Simulation summary

Crystal & Space group & System & Functional & ΔH$_{f}$ [eV/atom] & experiment \\
\hline
Ca$_{2}$FeMgSn$_{2}$ & P4/nmm, No. 129 & - & DFT-r2SCAN & -0.46 & - \\
B2 ruthenium aluminide & Pm$\bar{3}$m, No. 221 & - & DFT-r2SCAN & -0.72 & formation enthalpy -124 kJ/mol, or -0.643 eV per atom (by direct synthesis calorimetry) \\
lead metaborate & Pbcn, No. 60 & - & DFT-r2SCAN & -2.24 & PbB2O4 (phase not stated): formation enthalpy -372 kcal/mol, or -2.305 eV/atom (298 K) \\
wurtzite aluminum arsenide & P6$_{3}$mc, No. 186 & - & DFT-PBEsol & -0.43 & AlAs (cubic, F-43m): formation enthalpy -116.3 kJ/mol (298 K) \\
B2 AgLa & - & - & DFT-r2SCAN & -0.26 & - \\
I$_{6}$Pb$_{2}$Sr & P321, No. 150 & - & r²SCAN+rVV10 & -1.07 & - \\
LiNSn & R3m, No. 160 & - & vdW-DF-cx & -0.26 & - \\
Br$_{6}$CaPd & R$\bar{3}$, No. 148 & - & rev-vdW-DF2 & -0.86 & - \\
copper(I) iodide & Pa$\bar{3}$, No. 205 & - & r²SCAN+rVV10 & -0.10 & CuI (F-43m): formation enthalpy -67.8 kJ/mol, or -0.351 eV/atom (298.15 K) \\
CsMn$_{4}$NaP$_{4}$ & P4/mmm, No. 123 & - & DFT-r2SCAN & -0.67 & - \\
InLaRh$_{2}$ & Fm$\bar{3}$m, No. 225 & - & DFT-PBE & -0.56 & - \\
AlC$_{2}$Mo$_{3}$ MAX phase & - & - & DFT-PBEsol & -0.10 & - \\
BaCo$_{2}$P$_{4}$ & I4/mmm, No. 139 & nonmagnetic calculation & DFT-r2SCAN & -0.67 & - \\
AsMnNiO$_{5}$ & C2/c, No. 15 & - & r²SCAN+U & -1.59 & - \\
CaPt3Si2 & C2/m & - & DFT-r2SCAN & -0.95 & - \\
wurtzite cadmium oxide & - & - & DFT-HSE06 & -1.02 & CdO (monteponite, Fm-3m): formation enthalpy -61.7 kcal/mol (298 K) \\